Calculated properties

dimolybdenum nitride (Mo2N) (P6_3/mmc) by r²SCAN (remark: without LO-TO splitting) → maximum zone-center phonon frequency (no LO-TO splitting) 563 cm⁻¹
Pd3Pt3GeSi2 (P-62m) by PET-OMAD-S (machine-learned potential) (remark: without LO-TO splitting) → maximum zone-center phonon frequency (no LO-TO splitting) 382 cm⁻¹
beryllium telluride (BeTe) (P4_2/mnm), at 1 GPa by GGA-PBEsol (remark: without LO-TO splitting) → maximum zone-center phonon frequency (no LO-TO splitting) 521 cm⁻¹; vs experiment: BeTe (F-43m): highest zone-centre phonon = 461 cm⁻¹ (film, Raman scattering)
NiCuW2 (Pmm2) by SevenNet-l3i5 (machine-learned potential) (remark: without LO-TO splitting) → maximum zone-center phonon frequency (no LO-TO splitting) 248 cm⁻¹
strontium nitride bromide (Sr2NBr) (R3m) by GGA-PBEsol (remark: without LO-TO splitting) → maximum zone-center phonon frequency (no LO-TO splitting) 381 cm⁻¹
RhIrPb2N2 (Pmmm) by vdW-DF (remark: without LO-TO splitting) → maximum zone-center phonon frequency (no LO-TO splitting) 790 cm⁻¹
Ba2BiF8 (Imm2) by r²SCAN (remark: without LO-TO splitting) → maximum zone-center phonon frequency (no LO-TO splitting) 444 cm⁻¹
Au2Al2GeO6 (C2/m) by SevenNet-l3i5 (machine-learned potential) (remark: without LO-TO splitting) → maximum zone-center phonon frequency (no LO-TO splitting) 623 cm⁻¹
Bi4InTl3Ba4 (Cm), in the Ba4Tl3InSb4 lattice by r²SCAN (remark: without LO-TO splitting) → maximum zone-center phonon frequency (no LO-TO splitting) 119 cm⁻¹
IrNaS2 (P6_3/mmc) by GGA-PBEsol (remark: without LO-TO splitting) → maximum zone-center phonon frequency (no LO-TO splitting) 346 cm⁻¹
ZrSn2S2Se4 (P-3m1) by r²SCAN+rVV10 (remark: without LO-TO splitting) → maximum zone-center phonon frequency (no LO-TO splitting) 321 cm⁻¹
Sn4Se5S3 (Pm) by vdW-DF2 (remark: without LO-TO splitting) → maximum zone-center phonon frequency (no LO-TO splitting) 267 cm⁻¹
Mg14NiCoO16 (Pmmm) by r²SCAN+U (remark: without LO-TO splitting) → maximum zone-center phonon frequency (no LO-TO splitting) 630 cm⁻¹
CrW2Ta (Imm2) by HSE (remark: without LO-TO splitting) → maximum zone-center phonon frequency (no LO-TO splitting) 317 cm⁻¹
Ir3Ge7-type molybdenum antimonide by r²SCAN (remark: without LO-TO splitting) → maximum zone-center phonon frequency (no LO-TO splitting) 236 cm⁻¹
ErKP2S7 (P2_1/c) by r²SCAN (remark: without LO-TO splitting) → maximum zone-center phonon frequency (no LO-TO splitting) 630 cm⁻¹
Pt5Ni4Co (P4/mmm) by PET-OMat-S (machine-learned potential) (remark: without LO-TO splitting) → maximum zone-center phonon frequency (no LO-TO splitting) 235 cm⁻¹
Ag3RbTe2 (P-3m1), +1.6% (0001) biaxial strain by r²SCAN+D4 (remark: without LO-TO splitting) → maximum zone-center phonon frequency (no LO-TO splitting) 224 cm⁻¹
Zn3Pb2S3Te2 (R3m) by PET-MAD-S 1.6 (machine-learned potential) (remark: without LO-TO splitting) → maximum zone-center phonon frequency (no LO-TO splitting) 297 cm⁻¹
Ir2VTa (I-4m2) by GGA-PBEsol (remark: without LO-TO splitting) → maximum zone-center phonon frequency (no LO-TO splitting) 272 cm⁻¹
MoZrGe (Pnma) by r²SCAN (remark: without LO-TO splitting) → maximum zone-center phonon frequency (no LO-TO splitting) 297 cm⁻¹
chalcopyrite-type zinc germanium phosphide by HSEsol (remark: without LO-TO splitting) → maximum zone-center phonon frequency (no LO-TO splitting) 411 cm⁻¹; vs experiment: highest zone-centre phonon = 399 cm⁻¹ (optical phonon spectroscopy)
silicon (Si) (C2/m), +3.6% (010) biaxial strain by PET-MAD-S 1.6 (machine-learned potential) (remark: without LO-TO splitting) → maximum zone-center phonon frequency (no LO-TO splitting) 496 cm⁻¹; vs experiment: unstrained Si (diamond cubic, Fd-3m): highest zone-centre phonon = 520 cm⁻¹ (single crystal, micro-Raman)
Ti2PdN (R-3m) by GGA-PBEsol (remark: without LO-TO splitting) → maximum zone-center phonon frequency (no LO-TO splitting) 613 cm⁻¹
Ag2ScBO4 (I-4), +2.4% shear strain between [100] and [001] by r²SCAN (remark: without LO-TO splitting) → maximum zone-center phonon frequency (no LO-TO splitting) 860 cm⁻¹
Sr2Ta2O7 (C2/m) by r²SCAN (remark: without LO-TO splitting) → maximum zone-center phonon frequency (no LO-TO splitting) 889 cm⁻¹
In5Al2N3As4 (R3m) by PET-OMAD-S (machine-learned potential) (remark: without LO-TO splitting) → maximum zone-center phonon frequency (no LO-TO splitting) 530 cm⁻¹
CsKBr2 (R-3m), at 3 GPa by r²SCAN (remark: without LO-TO splitting) → maximum zone-center phonon frequency (no LO-TO splitting) 154 cm⁻¹
Ba3CoSn2O9 (P-3m1) by r²SCAN+U (remark: without LO-TO splitting) → maximum zone-center phonon frequency (no LO-TO splitting) 742 cm⁻¹
GeO2N (Pm) by r²SCAN+rVV10 (remark: without LO-TO splitting) → maximum zone-center phonon frequency (no LO-TO splitting) 2409 cm⁻¹
MoNi2Zn (P4/mmm) by r²SCAN (remark: without LO-TO splitting) → maximum zone-center phonon frequency (no LO-TO splitting) 268 cm⁻¹
RbAgHgS2 (I-4m2) by GGA-PBEsol (remark: without LO-TO splitting) → maximum zone-center phonon frequency (no LO-TO splitting) 245 cm⁻¹